{"compound": "β-Si3N4", "system": "CB electrons", "method": "r2SCAN with spin–orbit coupling", "largest ratio of power factor to scattering time at 300 K [×10¹⁰ W/(m K² s)]": 21, "largest ratio of power factor to scattering time at 600 K [×10¹⁰ W/(m K² s)]": 59, "largest ratio of power factor to scattering time at 900 K [×10¹⁰ W/(m K² s)]": 100}
{"compound": "orthorhombic Fe3Al2Si4", "space_group": "#63", "method": "BLYP", "atomic volume [Å3/atom]": 13.0, "expt.": "volume 12.81 Å³/atom (293 K, diffraction)"}
{"compound": "CsKTe", "space_group": "P42/mmc", "method": "PBEsol", "formation energy per atom [eV atom⁻¹]": -0.98}
{"compound": "rhombohedral Ba3Mn2PtO9", "space_group": "#166", "system": "(10-11) surface plane, terminated by BaO over Ba, from the bulk band edges", "method": "r2SCAN+U", "surface ionization potential (IP) [eV]": 3.62}